r2SCAN+rVV10 run on RbGaBr3 (space group R-3, rhombohedral) finished: V/N = 37 Å³ per atom
PET-OMat-S (machine-learned potential) run on magnesium tin nitride (space group R-3m, rhombohedral) finished: V/N = 12 Å³ per atom
DFT-PBE run on hexagonal gadolinium trichloride finished: V/N = 25 Å³ per atom [experiment: volume = 24.09 Å³/atom (diffraction)]
DFT-HSE06 run on caesium aluminium molybdate (space group P-3m1, trigonal) finished: V/N = 19 Å³ per atom [experiment: volume = 17.87 Å³/atom (diffraction)]
r2SCAN+rVV10 run on Sc4CI5 (space group C2/m, monoclinic) finished: V/N = 28 Å³ per atom
PET-OMat-S (machine-learned potential) run on BeTe (space group F-43m) finished: V/N = 23 Å³ per atom
DFT-r2SCAN run on CsBr2F (space group P4/mmm, tetragonal), +1% biaxial strain in the (001) plane finished: V/N = 34 Å³ per atom
DFT-r2SCAN run on LiB2C2 (space group P-3m1) finished: V/N = 8 Å³ per atom